r2SCAN run on Hf₃TiO₈ [P2, No. 3] finished: total magnetic moment per atom = 0.00 μ_B/atom
HSE06@PBE run on ZrSiO₄ (zirconium(IV) silicate) [Cmmm, No. 65] finished: theoretical energy gap = 3.35 eV; vs experiment: ZrSiO4 (I41/amd): band gap 7.1 eV (estimate from synchrotron-excited luminescence spectra)
r²SCAN, from the optical spectrum run on Heusler Pd₂TiSn finished: plasma frequency of the Drude term = 3.75 eV
PBEsol run on cubic cadmium difluoride, (001) plane strained biaxially by +2.4%, remaining dimensions unchanged finished: theoretical energy gap = 2.74 eV; vs experiment: unstrained CdF2 (cubic fluorite, Fm-3m): band gap 8.0 eV
PBEsol run on hexagonal Gd2O3 [P-3m1], -1% biaxial strain in the (0001) plane finished: m_h* (harmonic average over directions) = 1.031 m₀, maximum spin magnetic moment on a single atom = 6.777 Bohr magnetons, E(ε) − E(0) = 2.488 meV atom⁻¹, mean biaxial stress (tension positive) = -2.886 GPa
r²SCAN+rVV10 run on Ba₂AcN₂Cl [Cm, No. 8] finished: mean atomic volume = 24.9 A^3/atom
PET-OMAD-S (machine-learned potential) run on HfZrSi2O8 [I-4m2] finished: transverse elastic wave velocity in the polycrystal = 4.223 km/s, Θ_D (elastic) = 634.7 K
PBE run on HfTi₃O₈ [P2/m, No. 10], fluorine at the oxygen position (FO) (site 2 of 4), with 6.25% fluorine finished: lattice parameter a = 4.711 Å, lattice parameter b = 3.070 Å, lattice constant c = 9.401 Å, mean dopant-site bond length (CN = 3) = 2.158 Å, atomic volume change ΔΩ/Ω_0 = 1.704 %
PBEsol run on rock-salt scandium(III) nitride [Fm3̄m, No. 225], +2.25% equibiaxial strain in (001) finished: density of states N(E) averaged over approximately E_F ± 0.2 eV = 0.026 states/eV per atom, E(ε) − E(0) = 15.46 meV atom⁻¹, mean biaxial stress (tension positive) = 9.351 GPa
r²SCAN+rVV10 run on Lu₂Cd₃S₆ [C2/m, No. 12] finished: ΔH_f = -1.44 eV per atom
PBEsol run on fluorite-type cobalt disilicide [Fm3̄m, No. 225], ε_[110] = +2%, uniaxial finished: frequency of the lowest Γ-point optical mode (negative values denote imaginary frequencies) = 321.2 cm^-1, electron-phonon interaction constant lambda = 0.390, electron MFP at 300 K = 10.35 nm
r²SCAN+rVV10 run on LiPF₆ (lithium hexafluorophosphate) [P2₁/c, No. 14] finished: theoretical energy gap = 8.78 eV
r2SCAN run on Ca2Cu2Ga [Immm] finished: electrical resistivity at 300 K = 19.4 uOhm cm
PBE run on Mg₆SeS₂Te₃ [P6̄2m, No. 189] (remark: doubtful) finished: static ε_r = 19.8
PBEsol run on SrMg₃Hg [P4/nmm, No. 129], wavelength: 300, thickness: 10 finished: minimum plasma energy over polarizations = 2.36 eV, reflectivity R(λ = 300 nm) = 71 %, plasmonic quality factor −ε_1/ε_2 at 300 nm = 2.23, CIE L* = 90, red–green coordinate a* = 1, yellowness (b*) = -6
PET-OMat-S+D3(BJ) (machine-learned potential) run on As₄P₃I₃ [Cm, No. 8], 2D sheet, thickness 1 layer finished: energy of cleavage = 0.37 J/m²
PBE run on CeCo2Be2B4 [Immm] finished: ΔH_f = -0.32 eV per atom
r2SCAN run on Hf₂NiAsP [P6₃/mmc, No. 194] finished: mass density = 10.66 g/cc, cohesive energy E_c = 5.88 eV per atom, DOS(E_F) = 0.17 per eV per atom
r²SCAN+rVV10 run on RbMgSb [P4/nmm, No. 129] finished: mass density = 3.83 g/cc, energy above the lowest-energy combination of other phases = -116 meV atom⁻¹, cohesive energy E_c = 2.55 eV per atom
r2SCAN run on BiHfSbO₆ [P312, No. 149] finished: total magnetic moment per atom = 0.00 μ_B/atom
r2SCAN run on BiSbTeS₂ [Pnma, No. 62] finished: ion-clamped dielectric constant = 12.69
r2SCAN run on Ti₅Sn₃ [P6₃/mcm, No. 193] finished: mass density = 6.51 g/cc, energy above the lowest-energy combination of other phases = -5 meV atom⁻¹, cohesive energy E_c = 4.54 eV per atom, DOS(E_F) = 0.67 per eV per atom
r2SCAN run on Mn₂Fe₂Co [P4/nmm, No. 129] finished: mass density = 7.65 g/cc, cohesive energy E_c = 4.18 eV per atom, DOS(E_F) = 0.498 per eV per atom
r2SCAN run on MgIrH [P4/mmm, No. 123] finished: total magnetic moment per atom = 0.00 μ_B/atom
r²SCAN with spin-orbit coupling run on LaTeCl [P4/nmm, No. 129] finished: E_inv (r2SCAN, negative for inverted bands) = 0.69 eV
PBEsol+DMFT at 600 K, paramagnetic run on post-spinel trimanganese tetroxide, double counting: following, kelvin: 600 finished: paramagnetic DFT+DMFT gap = 2.1 eV, maximum persistent local magnetic moment along one axis in the paramagnetic state (DMFT) = 4.8 Bohr magnetons, largest DMFT instantaneous local moment m_inst along the spin quantisation axis = 4.86 Bohr magnetons
r2SCAN run on BiAl(BO3)2 [R-3c] finished: mean atomic volume = 10.2 A^3/atom
PBE run on YRh₂Si [R3̄m, No. 166] finished: theoretical energy gap = 0.00 eV
PBEsol run on MoSiC₂ [R3m, No. 160] finished: frequency of the lowest Γ-point optical mode (negative values denote imaginary frequencies) = 134.8 cm^-1
r²SCAN+D4 run on cubic yttrium hydride oxide [F4̄3m, No. 216] finished: theoretical smallest direct gap = 4.63 eV
PBEsol run on NbRuPtCu [P4mm, No. 99] finished: density of states N(E) averaged over approximately E_F ± 0.2 eV = 0.327 states/eV per atom, Fermi velocity averaged over the Fermi surface = 3.477 10⁵ m/s, Voigt–Reuss–Hill shear modulus = 84.98 GPa, Hill Young's modulus E_H = 228.5 GPa, C11 = 312.4 GPa, C12 = 245.4 GPa
PBE run on Sr2NbSnO6 [P4/mmm] finished: density of states N(E) averaged over approximately E_F ± 0.2 eV = 0.318 states/eV per atom